Calculated properties

| crystal | symmetry | case | functional | remark | result | lab value |
|---|---|---|---|---|---|---|
| Ba2In2O5 | C2/m | K substituting for Ba, 12.5% K | r2SCAN+rVV10 | doubtful | calculated widest DOS gap near the Fermi level EF 1.196 eV | Ba2In2O5 (Ima2): optical gap = 2.94 eV (at an unstated temperature, by diffuse reflectance spectroscopy, on a polycrystal) |
| orthorhombic RuThH₃ | Cmcm, no. 63 | - | r2SCAN | - | interband contribution to ε2 at 3 eV 15; interband contribution to ε2 at 5 eV 6.0 | - |
| tetragonal AlIr₅Zr₂B₂ | P4/mbm, no. 127 | - | r2SCAN | - | heat of formation -0.9 eV atom⁻¹ | - |
| FeP₂(101)/orthorhombic BaTiO₃(100) | - | - | r2SCAN+rVV10 | - | work of separation per unit area 1.85 J/m²; shortest interatomic distance across the interface 1.69 Å; interfacial dipole energy 0.28 eV | - |